Simulation summary

We ran r2SCAN meta-GGA on arsenopyrite-type FeAsSe (remark: without LO-TO splitting) and found that its ω_max(Γ) is 346 1/cm.

When Ni2In-type BaF2 is calculated with r²SCAN+rVV10, the ΔEf is -4.15 eV per atom. When BaF2 (Fm-3m) is measured, the formation enthalpy is -1207.1 kJ/mol (298 K).

We ran a learned potential, on a structure that the potential relaxed and DFT didn't on Li5Sn (F-43m, cubic) and found that its V_MLIP (MLIP-relaxed geometry, not DFT-relaxed) is 17.12 Å^3/atom, its MLFF formation energy E_form of the MLFF-optimised structure without DFT re-optimisation is -0.209 eV per atom and its MLP-predicted formation energy with respect to competing phases for a structure relaxed by the MLP only, without DFT is 133 meV per atom.

When B2O3 (P4_12_12, tetragonal) is calculated with r²SCAN+rVV10, the net magnetic moment μ is 0.00 Bohr magnetons per atom.

When DyAu2Al2 (P4/nmm, tetragonal) is calculated with r²SCAN with the coupling to phonons, the electronic heat capacity coefficient γel (r2SCAN functional) is 7.01 mJ/(mol K²).

We ran r2SCAN meta-GGA on PaPtP (P3m1) and found that its atomic volume is 19.1 Å^3/atom.

When RhBr3 (C2/m) is calculated with r²SCAN+rVV10, the theoretical direct band gap is 1.55 eV.

When Sr2BiScO6 (P2_1/c, monoclinic) is calculated with r²SCANh, the ΔEf is -2.67 eV per atom.

We ran VASP (PBEsol with hybrid band edges) on Li-doped ZnTe (10^19.7 cm⁻³) grown at 900 °C with an anion share of 1 and found that its log₁₀(p/cm⁻³) is 18.67, its acceptor energy level is 0.0447 eV, its log10 concentration at the solubility limit (at./cm³) is 20.90 and its supersaturation (μ − μ_sat) is -0.189 eV.

When LiCaBi (F-43m, cubic) is calculated with HSE06 hybrid DFT, the theoretical direct band gap is 1.94 eV.

When Fe4RuRh3 (P4/mmm, tetragonal) is calculated with r2SCAN meta-GGA, the D_calc is 9.77 g/cm³, the cohesive energy Ec is 5.34 eV per atom and the electronic DOS g(EF) is 0.39 per eV per atom.

When SrSnO3 (P3m1, trigonal) is calculated with MACE-MPA-0 (machine-learned potential), the atomic volume is 14.3 Å^3/atom. As measured, SrSnO3 (Pnma) has a volume of 13.13 Å³/atom (diffraction).

When BaSrScNbO6 (F-43m) is calculated with HSE06 hybrid DFT, the atomic volume is 13.5 Å^3/atom.

We ran DFT (PBEsol) on buetschliite (K2CaC2O6) and found that its ΔEf is -2.10 eV per atom.

We ran r²SCAN+U on Ca2CoTaO6 (P21/m) and found that its ΔEf is -2.85 eV per atom.

We ran vdW-DF-C09 on Ca2ZnWO6 (P21/c) and found that its orientationally averaged effective hole mass (harmonic average) is 0.798 m_e.

We ran DFT (PBE) on CsPdP (P4/nmm, tetragonal) and found that its D_calc is 4.14 g/cm³, its cohesive energy Ec is 3.08 eV per atom and its electronic DOS g(EF) is 0.73 per eV per atom.

We ran DFT (PBEsol) on Li3BaCd2 (P6/mmm, hexagonal) and found that its D_calc is 4.26 g/cm³ and its electronic DOS g(EF) is 0.44 per eV per atom.

When LuAuTe2 (P-42_1m, tetragonal) is calculated with r2SCAN meta-GGA (remark: without LO-TO splitting), the ω_max(Γ) is 155 1/cm.

We ran GW (G0W0 from PBE) on B3 AlP and found that its theoretical Eg is 2.36 eV. When AlP (F-43m) is measured, the band gap is 2.52 eV (zincblende, 300 K, indirect).

When La2InAlH12 (R-3, rhombohedral) is calculated with r2SCAN meta-GGA, the net magnetic moment μ is 0.00 Bohr magnetons per atom.

We ran DFT (PBEsol) on TiSiC2 (P3m1) (+2% uniaxial strain along [0001], other dimensions held) and found that its average nearest-neighbour interatomic distance is 1.925 Å, its shortest Ti nearest-neighbour distance is 1.974 Å and its maximum first-shell bond length around titanium is 2.123 Å.

We ran r²SCAN with independent particles and r²SCAN's gap on SrPtH4 (P4/mmm, tetragonal) and found that its electronic contribution to the relative permittivity at the independent-particle level is 8.10 and its spread of the absorption onset energy E_onset between polarisations is 1.89 eV.

We ran PET-OMat-S (machine-learned potential) on CsCl-type LiAg and found that its atomic volume is 16.1 Å^3/atom. As measured, LiAg (Pm-3m) has a volume of 15.90 Å³/atom (diffraction).